First-principles data

Formula, Symmetry, System, lab value, Method, Remark, Result
B2 TiZn, Pm-3m, (110) facet, -, DFT (r2SCAN), -, E_vac − EF 4.41 eV
MgPd2As, Fm-3m, -, -, r2SCAN-L, -, mean density of states in a window of roughly ±0.2 eV centred on EF 0.412 states/eV per atom; average Fermi velocity 5.530 10⁵ m/s
orthorhombic Er2 S5 Zr1, Pnma, -, -, DFT (r2SCAN), -, mean net atomic charge of Er from Bader analysis 1.98 e; mean net atomic charge of Zr from Bader analysis 2.18 e; mean net atomic charge of S from Bader analysis -1.23 e
sulvanite Cu3NbTe4, P-43m, Cu on Nb's site, -, r2SCAN+rVV10 with HSE06 band edges, -, unpaired electron count at charge +1 1; unpaired electron count at charge -2 2
tetragonal Cu14 Mn1 Sn1, P4/mmm, -, -, DFT-PBEsol, -, mean density of states in a window of roughly ±0.4 eV centred on EF 0.374 states/eV per atom; spin polarization around the Fermi energy -17.80 %; maximum atom-resolved spin moment 3.731 Bohr magnetons
F3 Y1, -, "migration of the lithium interstitial, orthorhombic, charge state +1", -, CCSD(T) embedded in RPA+, this method missed its lab check, migration barrier along [0 1 0] 1.14 eV
orthorhombic In4 Ir1 Sr1, Pmma, Ir-193 Mossbauer data, -, DFT (r2SCAN), -, Ir isomer shift δ (vs. Ir metal) -0.46 mm/s
orthorhombic Bi2 O6 W1, Cmc21, -, Bi2 O6 W1 (Pca21): density = 9.5 g/cm³, DFT (r2SCAN), -, ρ_calc 9.43 g/cm^3
chalcopyrite AgInS2, I-42d, r2SCAN-optimized structure, "band gap = 1.9 eV (chalcopyrite, direct, at unspecified low temperature, electroreflectance)", an optimally tuned hybrid with spin-orbit coupling, -, calculated smallest valence-to-conduction band separation at the same k-point 1.77 eV
cubic ordered Cd0.75Zn0.25S, P-43m, "interstitial sulfur (S(i)), in the growth regime where the defect forms most readily", -, r2SCAN with HSE06 band edges, -, defect formation energy of the +4 charge state for EF at the valence band edge 1.88 eV; defect formation energy of the +3 charge state for EF at the valence band edge 1.23 eV; defect formation energy of the +2 charge state for EF at the valence band edge 0.92 eV; defect formation energy of the +1 charge state for EF at the valence band edge 0.96 eV; defect formation energy of the 0 charge state for EF at the valence band edge 1.57 eV; defect formation energy of the -1 charge state for EF at the valence band edge 4.36 eV
Ba3In8Bi3, Immm, -, -, r2SCAN+rVV10, -, enthalpy of formation -0.49 eV per atom
monoclinic Ca3 Ir1 O6, P21/c, -, -, r2SCAN shifted to the HSE06 gap, -, calculated absorption edge offset above Eg 0.38 eV; energy at which direct absorption first reaches 10 per micrometre 2.40 eV; α at 589 nm (direct transitions only) 0.34 per μm; ideal solar cell efficiency for a 0.5 μm thick absorber with direct absorption only 16.6 %
LiNbO3-type LiTaO3, -, under uniaxial strain of -3% in the [0001] direction, unstrained LiTaO3 (R3c): band gap = 4.71 eV (UV absorption edge), hybrid DFT (HSE06), -, calculated band gap 4.95 eV
tetragonal Mn1 Pt5 Sb1, P4/mmm, -, -, DFT (r2SCAN), -, "volume dependence of the magnetic moment, ∂ln m/∂ln V 0.26; K 196 GPa"
RuO2(101) (P42/mnm)/SrWO4(101) (I41/a), -, -, -, r2SCAN+rVV10, this method failed a lab check: work of separation, work of separation 0.684 J/m^2
monoclinic Ga2 In2 O8 Sn1, C2/m, "neutral oxygen monovacancy (V(O)) (next to 3 Ga and 1 In), 39-atom cell, chemical potentials of the pure elements", -, DFT (r2SCAN), -, formation energy E_f 4.30 eV